| Crystal | Symmetry | System | experiment | Theory | Remark | Result |
|---|---|---|---|---|---|---|
| Na2CaHfTe4 | #10 | - | - | r2SCAN | - | shear modulus 20 GPa; Young's modulus 49 GPa |
| ScHfRhZn | #99 | - | - | r2SCAN | - | absorption of a small sphere in water (400 to 700 nm) 18 μm²/μm³; absorption of a small sphere in water (700 to 1350 nm) 5.8 μm²/μm³ |
| MnCoB2 | Amm2 | - | Co0.5Mn0.5B (alloy, Pnma): saturation moment per atom 0.4245 μB (VSM) | r2SCAN | - | largest atomic moment 2.56 μB; magnetisation 1.24 T; size of the spin polarisation at Fermi level 26 %; lead of parallel spins over the best other order 42.7 meV per magnetic atom |
| CaRhZnGe2 | #119 | - | - | r2SCAN | - | mean interband ε2 from 800 to 2500 nm 27 |
| AlTi4N3 | #194 | dilute Sc impurity | - | r2SCAN | it replaces Ti | heat of solution at saturation 0.13 eV; change of volume 3.2 Å³ per solute atom |
| La4Pd2Zn2BC | #139 | ε_[100] = -2.4%, uniaxial | - | PBEsol | - | lowest optical phonon at the zone centre (negative if imaginary) -35.31 cm⁻¹ |
| NiB2O4 | #15 | - | - | r2SCAN+U | - | energy of formation -2.26 eV/atom |
| SrThP2S8 | #135 | - | - | r2SCAN+rVV10 shifted to the HSE06 gap | - | refractive index at 589 nm (across c) 2.35; refractive index at 589 nm (along c) 2.41 |